CaMgP2O7 [P-1], H at an interstitial site, in the growth that favours it most by r2SCAN with HSE06 band edges → formation energy with Fermi level at valence band top (charge +1) -2.11 eV, formation energy with Fermi level at valence band top (charge -1) 6.47 eV
YRh2B2C [I4/mmm] by r2SCAN meta-GGA → root mean square Fermi speed 0.55 ×10⁶ m/s, coupling weighted logarithmic mean phonon energy 23 meV, coupling weighted root mean square phonon energy 41 meV, lambda times mean square phonon energy 650 meV², phonon energy below which half of lambda lies 22 meV, highest phonon energy 160 meV
intermetallic FePt6In [P4/mmm] by r2SCAN meta-GGA → electrons per atom (filled shells, In 5p) 2.1, band centre from the Fermi level (filled shells, In 5p) -4.78 eV
calcite-type ScBO3 [R-3c], electrons in the conduction band by r2SCAN + spin-orbit coupling → Seebeck coefficient at 600 K (doping 1e+18 per cm³) -737 μV/K, Seebeck coefficient at 600 K (doping 1e+19 per cm³) -539 μV/K, Seebeck coefficient at 600 K (doping 1e+20 per cm³) -343 μV/K, Seebeck coefficient at 600 K (doping 1e+21 per cm³) -160 μV/K
alpha-Be3N2 by HSE06 hybrid DFT → calculated least direct gap 4.57 eV [measured: Be3N2 (Ia-3): band gap 3.8 eV (film, ellipsometry)]
barium aluminum chloride (BaAl2Cl8) [P2/c] by r2SCAN+rVV10 → highest phonon frequency 537 cm-1, highest longitudinal phonon frequency at gamma 537 cm-1, mean phonon frequency 194 cm-1, Debye temperature of the mean phonon frequency 373 K, widest phonon gap 132 cm-1, zero point energy 36.2 meV/atom
AsP [P2/m] by r2SCAN+rVV10 → states at the Fermi level 0.035 per eV per atom
lead cadmium sulfide (Pb3CdS4) [Pmn21] by HSE06 hybrid DFT → density 7.002 g/cm³, mean distance to the nearest neighbour 2.739 Å, lattice constant a 11.56 Å, lattice constant b 5.937 Å, lattice constant c 5.957 Å, mean distance from the Cd site to its 6 nearest neighbours 2.895 Å
rubidium indium sulfide (RbIn5S8) [C2/m] by r2SCAN meta-GGA → nearest neighbours (In–S) 2.46 Å, nearest neighbours (Rb–S) 3.40 Å
vanadium zinc carbide (V2ZnC) [P63/mmc] by r2SCAN meta-GGA → colour CIELAB (L*) 78, colour CIELAB (a*) -4, colour CIELAB (b*) 3, colour CIELAB (C*) 5
ZrHg [P4/mmm] by r2SCAN meta-GGA → bulk modulus 111 GPa
Y5Sb4Te [I4/m] by r2SCAN+rVV10 → shear modulus 42.0 GPa, Young's modulus 104 GPa, Poisson ratio 0.24, density 5.98 g/cm³, hydrostatic bulk modulus 66.7 GPa, universal anisotropy index 1.1
Rb2K2HgAs2 [R-3m] by r2SCAN+rVV10 → nearest neighbours (Hg–As) 2.49 Å, nearest neighbours (K–As) 3.24 Å, nearest neighbours (Rb–As) 3.55 Å
VRu2 [Immm] by WC → density of states within about 0.2 eV of the Fermi level 1.401 states/eV per atom, mean Fermi velocity 3.329 10⁵ m/s
bismuth manganese niobium oxide (BiMnNbO5) [P-1] by r2SCAN+U → bulk modulus 49 GPa
lanthanum gallium nitride (La2GaN3) [C2/c], C at the N position, site 4e at 0 0.99 0.25 by r2SCAN with HSE06 band edges → transition level above valence band (+3/0) 0.85 eV, transition level below conduction band (+3/0) 1.78 eV, transition level above valence band (0/-1) 1.04 eV, transition level below conduction band (0/-1) 1.58 eV
K5InBr6 [C2/m] by r2SCAN+rVV10 → nearest neighbours (K–Br) 3.25 Å, nearest neighbours (In–Br) 3.29 Å
Sc2C [P63/mmc] by r2SCAN meta-GGA → unscreened plasma energy of free electrons 2.09 eV, least unscreened plasma energy over polarisations 1.41 eV, lowest plasmon 5.35 eV, sunlight absorbed by an opaque piece 61 %, daylight through a 10 nm film 36 %, width of hyperbolic range 0.00 eV
AgInSbS4 [Imma] by r2SCAN meta-GGA → nearest neighbours (Ag–S) 2.50 Å, nearest neighbours (In–S) 2.62 Å, nearest neighbours (Sb–S) 2.64 Å
intermetallic La2AgAu4Ga3 [P-4m2] by r2SCAN meta-GGA → absorption of a small sphere in water (400 to 700 nm) 24 μm²/μm³, absorption of a small sphere in water (700 to 1350 nm) 5.1 μm²/μm³
BaSrCa2O2S2 [P3m1] by HSE06+BSE → refractive index at 589 nm with excitons 2.145
niobium nickel silicide (Nb2Ni3Si) [P63/mmc] by r2SCAN + spin-orbit coupling → spin magnetisation 0.45 T
Ta2Se/1L-SnSe by r2SCAN+rVV10 → unrelaxed work of separation 0.369 J/m², spacing 3.242 Å, work function of the contact 3.772 eV, change of vacuum level on adding the sheet 0.121 eV
tantalum molybdenum nitride (TaMo2N3) [P-31m], (10-10) surface plane, 12.9 Å film by GAM (remark: doubtful: it includes the strain energy of another functional's geometry) → surface energy 2.1 J/m²